DFT results

When hexagonal Sc2Si (space group P63/mmc) is calculated with r²SCAN, the heat of formation is -0.61 eV per atom. When Cr4MnGaSi2 (space group I4/mcm) is calculated with r²SCAN, the maximum local magnetic moment is 2.69 Bohr magnetons, the net magnetization is 0.30 T, the absolute value of the spin polarization at EF is 19 % and the min(E_non-FM) − EFM is -167 meV per magnetic atom. We ran r²SCAN on monoclinic LiGaAs2O7 (space group C2) and found that its heat of formation is -1.68 eV per atom. We ran PBEsol on ZB indium(III) arsenide (under an applied pressure of 1.5 GPa) (remark: without LO-TO splitting) and found that its highest-frequency Γ mode without LO–TO splitting is 217 cm^-1. Experiment gives InAs (F-43m) at ambient pressure a highest zone-centre phonon of 217 cm⁻¹ (at room temperature, by Raman scattering). When rhombohedral Ta3N4H (space group R-3m) is calculated with r2SCAN+rVV10, the ρ_calc is 12.26 g/cm³, the E_hull (compound itself excluded from the hull) is 265 meV/atom, the E_coh is 6.77 eV per atom and the electronic DOS g(EF) is 0.12 per eV per atom. We ran MEAM (force field) on CsCl-type PdCu ((001) biaxial strain, ε = +2.4%) and found that its total energy per atom referenced to zero strain is 2.361 meV/atom and its mean in-plane normal stress in the tension-positive convention is 1.433 GPa. We ran HSE06 on trigonal BaAlGeH (space group P3m1) (under an applied pressure of 8 GPa) and found that its theoretical Eg is 1.12 eV. We ran PBEsol on B2 TiRu (space group Pm-3m) and found that its unit-cell parameter a is 3.045 angstrom, its ρ_calc is 8.764 g/cm³ and its average nearest-neighbor distance ⟨dNN⟩ is 2.637 angstrom. In the lab, TiRu (Pm-3m) shows a = 3.067 Å (B2).